Computed values

compound	space group	system	functional	remark	result	measured
MnP-type WP	Pnma	-	PBEsol, fully quasi-harmonic	-	mean linear thermal expansion at 300 K in the full quasi-harmonic approximation by PBEsol 6.6 10⁻⁶/K	-
BaSb	P63/mmc	-	r2SCAN+rVV10	-	volume 42.6 Å³ per atom	-
Cr4NiAs5	C2	-	DFT (r2SCAN)	-	largest atomic moment 2.88 μB; magnetisation 0.44 T; size of the spin polarisation at Fermi level 13 %; lead of parallel spins over the best other order -26.1 meV per magnetic atom	-
hexagonal RbSrAu2Sb2	P-6m2, #187	-	phonons alone in r2SCAN, at 300 K	-	mean free path of electrons at 300 K in r2SCAN 9.2 nm	-
trigonal BiSnBr	P3m1, #156	-	optB86b-vdW	-	calculated least direct gap 0.53 eV	-
B3 BeS	-	[111] axis strained uniaxially by -1.5%	DFT-PBEsol	without LO-TO splitting	highest zone-center phonon frequency 596 cm⁻¹	-
Ti4CoNi5Sn4	I-42m	-	DFT-PBEsol	-	density 7.98 g/cm³; states at Fermi level 0.47 per eV per atom	-
defect chalcopyrite CdGa2Se4	I-4	-	r2SCAN, of the electrons alone, at long wavelengths	-	birefringence 0.007; refractive index 2.576	-
corundum-type Lu2S3	-	-	DFT (r2SCAN)	-	net magnetic moment 0.00 μB per atom	-
La3AlO	Pm-3m	-	DFT-PBE	-	density 5.96 g/cm³; energy above competing phases -18 meV/atom; cohesive energy 5.17 eV/atom; states at Fermi level 0.54 per eV per atom	-
tetragonal NaZnAs	P4/nmm, #129	-	DFT (r2SCAN)	-	highest vibration at Γ, without the longitudinal shift 229 cm⁻¹; frequency of the strongest Raman line 189 cm⁻¹; scattering efficiency of the strongest Raman line above 50 cm⁻¹ 1259.9 10⁻⁹ per cm and steradian; scattering efficiency of all the Raman lines above 50 cm⁻¹, longitudinal ones aside 1968.0 10⁻⁹ per cm and steradian; share of the strongest Raman line in the area of all above 50 cm⁻¹, longitudinal ones aside 64 %	-
NbSiC	P4/nmm	-	DFT (r2SCAN)	-	formation energy -0.11 eV per atom	-
PtSeS	R3m	carriers: electrons, per-atom: 0.1	DFT (r2SCAN)	-	superconducting temperature with 0.1 electrons per atom in r2SCAN 6.1 K; superconducting temperature by anisotropic theory with 0.1 electrons per atom in r2SCAN 6.4 K; electron-phonon coupling λ with 0.1 electrons per atom in r2SCAN 0.66; logarithmic mean energy of the phonons that couple with 0.1 electrons per atom in r2SCAN 18.3 meV	-
alpha-NaOH	-	-	r2SCAN+rVV10	-	volume 10.2 Å³ per atom	NaOH (P21/m): volume = 10.98 Å³/atom (diffraction)
CdI2-type VCl2	P-3m1, #164	-	hybrid DFT (HSE06)	-	calculated least direct gap 4.34 eV	-
hexagonal IrZn	P63/mmc, #194	-	DFT (r2SCAN)	-	density 15.44 g/cm³; cohesive energy 4.50 eV/atom; states at Fermi level 0.39 per eV per atom	-
LiMgTa4O12	I41md	-	DFT (r2SCAN)	-	volume 11.5 Å³ per atom	-
tetragonal AcRhC	P42/mmc, #131	-	DFT-PBEsol	-	density 9.55 g/cm³; states at Fermi level 0.46 per eV per atom	-
NbS	I41md	-	DFT-PBEsol	-	logarithmic mean energy of the phonons that couple 22.7 meV; London penetration depth without defects 51 nm; coherence length without defects 78 nm; spread of the superconducting gap over the Fermi surface 72 %; product of λ and the phonons' mean square energy 488 meV²	-
Hf3BPb	Pm-3m	-	DFT-PBEsol	-	formation energy -0.29 eV per atom	-
SrMgH4	Cmc21	-	r2SCAN+rVV10	-	mean electron effective mass 0.91 electron masses	-
B2 ZnCu	-	-	DFT-PBEsol	-	density of states within about 0.2 eV of the Fermi level 0.244 states/eV per atom; mean Fermi velocity 12.89 10⁵ m/s; shear modulus (Hill average) 37.70 GPa; Young's modulus (Hill average) 103.6 GPa; elastic constant C11 145.1 GPa; elastic constant C12 133.1 GPa	shear modulus = 36.9 GPa (298 K, Hill average of single-crystal elastic constants, ultrasonic), C11 = 129.1 GPa (bcc, single crystal, ordered), C12 = 109.7 GPa (bcc, single crystal, ordered); ZnCu (bcc): Young's modulus = 98.067 GPa (polycrystal)
triclinic TiPO3F3	P-1, #2	-	r2SCAN+rVV10	-	bulk modulus 34 GPa	-
tetragonal NiIr4	I4/mmm, #139	-	DFT (r2SCAN)	-	shear modulus 202 GPa; Young's modulus 506 GPa	-